The element Ga has a first ionization energy of 579 kJ/mol. In the gas phase, Sm has a first ionization energy of 545 kJ/mol as a free atom.